1T-ZrS2 (P-3m1): theory against experiment

### Cohesive energy
| source | value | notes |
|---|---|---|
| RPA, on the r²SCAN+rVV10 structure | 5.53 eV/atom | calculated |
| the RPA on formation and cohesion (on r²SCAN's orbitals) | 5.53 eV/atom | calculated |
| diffusion Monte Carlo on cohesion (with LDA's fixed nodes) | 5.74 eV/atom | calculated |
| AFQMC, on the r²SCAN+rVV10 structure | 5.85 eV/atom | calculated |
| DFT-PBE | 5.67 eV/atom | calculated |
| r²SCAN+rVV10 | 5.84 eV/atom | calculated |
| DFT (r2SCAN) | 5.66 eV/atom | calculated |
| diffusion Monte Carlo, on the r²SCAN+rVV10 structure | 5.75 eV/atom | calculated |
| lab | 5.98 eV per atom | heats of formation |

### Lattice constant a
| source | value | notes |
|---|---|---|
| DFT (LDA) | 3.595 Å | calculated |
| SCAN | 3.692 Å | calculated |
| vdW-DF-cx | 3.635 Å | calculated |
| r²SCAN+D4 | 3.68 Å | calculated |
| r²SCAN0 | 3.683 Å | calculated |
| hybrid DFT (HSE06) | 3.676 Å | calculated |
| DFT-PBE | 3.685 Å | calculated |
| rev-vdW-DF2 | 3.657 Å | calculated |
| PBE0 | 3.676 Å | calculated |
| vdW-DF3-opt2 | 3.65 Å | calculated |
| DFT (r2SCAN) | 3.691 Å | calculated |
| HSE06+D3 | 3.623 Å | calculated |
| DFT-PBEsol | 3.628 Å | calculated |
| vdW-DF2 | 3.778 Å | calculated |
| lab | 3.68 Å | CdI2 type |
| lab | 3.661 Å | CdI2 type |
| lab | 3.67 Å | CdI2 type |

### Static dielectric constant
| source | value | notes |
|---|---|---|
| DFT-PBE | 33 | calculated |
| r²SCAN+D4 | 30 | calculated |
| r²SCAN0 | 25.1 | calculated |
| r²SCAN+rVV10 | 30 | calculated |
| r²SCANh | 27.8 | calculated |
| hybrid DFT (HSE06) | 25.6 | calculated |
| DFT (r2SCAN) | 29.8 | calculated |
| r²SCAN+D3 | 30 | calculated |
| DFT (LDA) | 36.9 | calculated |
| PBE0 | 25.6 | calculated |
| DFT-PBEsol | 35.4 | calculated |
| revPBE+D3 | 36 | calculated |
| r²SCAN and r²SCAN+rVV10 | 30 | calculated |
| HSE06+D3 | 27.9 | calculated |
| lab | 34.5 | in the basal plane, infrared reflectivity |

### Thermal expansion at 300 K
| source | value | notes |
|---|---|---|
| r²SCAN+rVV10 | 13.3 10⁻⁶/K | calculated |
| lab | 11.7 10⁻⁶/K | 300 to 1273 K |

### Formation energy
| source | value | notes |
|---|---|---|
| rVV10 | -1.609 eV/atom | calculated |
| r²SCAN0 | -1.898 eV/atom | calculated |
| PBE+D3 | -1.595 eV/atom | calculated |
| DFT-PBE | -1.566 eV/atom | calculated |
| DFT-PBEsol | -1.579 eV/atom | calculated |
| r²SCAN+D3 | -1.797 eV/atom | calculated |
| MACE-MPA-0 (a learned potential that was trained on PBE), at its own relaxed structure and not DFT's | -1.514 eV/atom | calculated |
| PBE0 | -1.76 eV/atom | calculated |
| DFT (r2SCAN) | -1.793 eV/atom | calculated |
| r²SCANh | -1.837 eV/atom | calculated |
| vdW-DF-cx | -1.624 eV/atom | calculated |
| hybrid DFT (HSE06) | -1.751 eV/atom | calculated |
| DFT (LDA) | -1.604 eV/atom | calculated |
| optB86b-vdW | -1.639 eV/atom | calculated |
| lab | -135.3 kcal/mol, or -1.956 eV/atom | formation enthalpy, 298 K |
| lab | -577.4 kJ/mol, or -1.995 eV/atom | formation enthalpy, hexagonal, 298 K |
| lab | -577.39 kJ/mol, or -1.9948 eV/atom | formation enthalpy, α, 298 K |

### Lattice constant c
| source | value | notes |
|---|---|---|
| hybrid DFT (HSE06) | 6.551 Å | calculated |
| r²SCAN+rVV10 | 5.86 Å | calculated |
| vdW-DF3-opt2 | 5.781 Å | calculated |
| rVV10 | 5.823 Å | calculated |
| DFT-PBEsol | 5.886 Å | calculated |
| DFT (r2SCAN) | 6.1 Å | calculated |
| DFT (LDA) | 5.653 Å | calculated |
| optB86b-vdW | 5.829 Å | calculated |
| r²SCAN+D3(BJ) | 5.839 Å | calculated |
| HSE06+D3 | 5.642 Å | calculated |
| SCAN | 6.086 Å | calculated |
| MS2 | 6.224 Å | calculated |
| DFT-PBE | 6.758 Å | calculated |
| PBE0 | 6.619 Å | calculated |
| lab | 5.815 Å | - |
| lab | 5.829 Å | CdI2 type |
| lab | 5.86 Å | CdI2 type (C6) |

### Lattice thermal conductivity at 300 K
| source | value | notes |
|---|---|---|
| Boltzmann equation in r²SCAN+rVV10 | 12.27 W/(m K) | calculated |
| rVV10 | 10.07 W/(m K) | calculated |
| rev-vdW-DF2 | 12.09 W/(m K) | calculated |
| r²SCAN+D3(BJ) | 13.38 W/(m K) | calculated |
| r²SCAN+rVV10 | 12 W/(m K) | calculated |
| Boltzmann equation in r²SCAN+D4 | 12.09 W/(m K) | calculated |
| PET-OMat-S+D3(BJ) (machine-learned potential) | 10.88 W/(m K) | calculated |
| PET-OMAD-S+D3(BJ) (machine-learned potential) | 12.52 W/(m K) | calculated |
| lab | 2.22 W/(m K) | thermal conductivity |

### Heat capacity at 300 K
| source | value | notes |
|---|---|---|
| r²SCAN+rVV10 | 68.1 J/(K mol ZrS2) | calculated |
| lab | 68.8 J/(mol K) | heat capacity, 298 K |

### Density
| source | value | notes |
|---|---|---|
| optB86b-vdW | 3.83 g/cm³ | calculated |
| r²SCAN+rVV10 | 3.76 g/cm³ | calculated |
| r²SCAN+D4 | 3.71 g/cm³ | calculated |
| DFT (r2SCAN) | 3.58 g/cm³ | calculated |
| rev-vdW-DF2 | 3.83 g/cm³ | calculated |
| r²SCAN+D3(BJ) | 3.788 g/cm³ | calculated |
| DFT-PBE | 3.24 g/cm³ | calculated |
| lab | 3.82 g/cm³ | pycnometry |
| lab | 3.87 g/cm³ | C6 (CdI2 type), 298 K |
| lab | 3.78 g/cm³ | - |

### Highest zone-center phonon (calculated without LO-TO splitting)
| source | value | notes |
|---|---|---|
| DFT-PBEsol | 323 cm⁻¹ | calculated |
| hybrid DFT (HSE06) | 341 cm⁻¹ | calculated |
| PBE0 | 343 cm⁻¹ | calculated |
| DFT (LDA) | 326 cm⁻¹ | calculated |
| optB86b-vdW | 321 cm⁻¹ | calculated |
| revPBE+D3 | 333 cm⁻¹ | calculated |
| HSEsol | 342 cm⁻¹ | calculated |
| vdW-DF3-opt2 | 321 cm⁻¹ | calculated |
| DFT (r2SCAN) | 327 cm⁻¹ | calculated |
| OFR2 | 329 cm⁻¹ | calculated |
| r²SCAN+D3(BJ) | 329.6 cm⁻¹ | calculated |
| r²SCAN+D3 | 329 cm⁻¹ | calculated |
| DFT-PBE | 319 cm⁻¹ | calculated |
| optB88-vdW | 316 cm⁻¹ | calculated |
| lab | 335 cm⁻¹ | Raman at room temperature |
| lab | 332.7 cm⁻¹ | 1T trigonal (phase I), powder, Raman scattering |